Q: What does DFT-HSE06 give for Na2CeScCl8 [P2/m]?
A: The theoretical energy gap is 4.2 eV.

Task: estimate the r2SCAN with spin–orbit coupling result for electrons in Mo2TeSe2S [P3m1] (remark: The undoped crystal's own electrons and holes change the coefficient by 10 μV/K or more up to 10²⁰ per cm³ at 300 K, up to 10²⁰ at 600 K and up to 10²⁰ at 900 K, and the second set's often at heavier doping and lower temperature too. Those values, of which some even have their sign reversed, hang on the overlap, and on giving electrons and holes the same relaxation time. r2SCAN can close a real gap. HSE06 gives these bands no gap).
Answer: 600 K Seebeck coefficient when doped to 1e+18 carriers per cubic centimeter 12 uV/K and 600 K Seebeck coefficient when doped to 1e+20 carriers per cubic centimeter -23 uV/K

Task: estimate the r2SCAN+rVV10 shifted to the HSE06 gap result for BiSe2 [C2/m].
Answer: n_∞ 3.84, clamped-ion dielectric permittivity ε(∞) 14.7, refractive index at 589 nm 4.34, birefringence Δn at long wavelengths 0.517, Δn at 589 nm 1.460 and direct optical absorption onset E_onset at 1 μm⁻¹ 1.13 eV

Task: estimate the r2SCAN+rVV10 result for 1T-PdTe2 (remark: metallic, and in good metals electrons carry most of the heat).
Answer: Wiedemann–Franz estimate of the electron thermal conductivity in r2SCAN at 300 K 31 W/m·K, K/G 2.38, longitudinal sound velocity 3.47 km s⁻¹, transverse elastic wave velocity v_t 1.80 km s⁻¹, mean sound velocity v_m 2.02 km s⁻¹, Debye temperature θ_D 207 K and minimum lattice thermal conductivity 0.47 W/m·K
Measurements on PdTe2 (P-3m1) find a Debye temperature of 202 K (trigonal CdI2 type, single crystal, calorimetric, thermal relaxation calorimetry).

Task: estimate the DFT-PBEsol result for Zr2TaC2 [C2/c].
Answer: resistivity ρ at 300 K 23 μΩ·cm

Q: What does DFT-r2SCAN give for TaCuGa [I4/mmm]?
A: The reflection dip wavelength λ_dip is 460 nm and the dip reflectance is 45 %.

Task: estimate the r2SCAN+rVV10 result for C6H4I2N2O2 [P21/c].
Answer: number of electrons in occupied 2p states per N atom 2.9, occupied N 2p band center relative to the valence band maximum -6.92 eV, number of electrons in occupied 5p states per I atom 4.9 and occupied I 5p band center relative to the valence band maximum -2.08 eV

Q: What does DFT (LDA) give for delafossite CuGaO2 [R-3m] (+1% biaxial strain in the (10-10) plane, other dimensions held)?
A: The strain energy E_s is 3.409 meV/atom and the average in-plane normal stress (+ tensile, − compressive) is 5.022 GPa.

Q: What does r2SCAN with spin–orbit coupling give for conduction electrons in elpasolite Cs2KBiF6 (remark: The electrons are so heavy that they may hop rather than move in bands, which the calculation assumes)?
A: The 900 K Seebeck coefficient when doped to 1e+18 carriers per cubic centimeter is -784 uV/K, the 900 K Seebeck coefficient when doped to 1e+19 carriers per cubic centimeter is -585 uV/K, the 900 K Seebeck coefficient when doped to 1e+20 carriers per cubic centimeter is -386 uV/K and the 900 K Seebeck coefficient when doped to 1e+21 carriers per cubic centimeter is -180 uV/K.

Q: What does DFT-r2SCAN give for NaCaBr3Cl2 [Pnma]?
A: The G is 5 GPa and the modulus of elasticity in tension is 14 GPa.

Task: estimate the DFT-r2SCAN result for SrBiF5 [Pbcm].
Answer: theoretical energy gap 5.9 eV

Task: estimate the DFT-HSE06 result for indium on the cadmium site in Cd3SeS2 [Fdd2] (site 16b at 0.01 0.08 0.5).
Answer: donor level (+/0) above E_v 1.87 eV and donor level (+/0) below E_c 0.02 eV

Task: estimate the r2SCAN+rVV10 result for Sn4SBr6 [C2/m].
Answer: mean Bader effective charge Q_B of Sn 1.17 e, mean Bader effective charge Q_B of S -0.99 e and mean Bader effective charge Q_B of Br -0.61 e

Task: estimate the DFT-HSE06 result for Ca5CoO6 [C2/m].
Answer: largest magnitude of the magnetisation integrated over one Co-centred atomic sphere 2.69 Bohr magnetons

Q: What does DFT-HSE06 give for Li on Zn's site in Zn8TeSe7 [F-43m] (site 16e at 0.62 0.62 0.62)?
A: The acceptor level (0/−) above E_v is 0.10 eV and the acceptor level (0/−) below E_c is 1.97 eV.

Task: estimate the DFT-PBEsol result for Mg substituting for In in LaNi2In [Pmma] (1 in 8).
Answer: energy of substitution 0.5 eV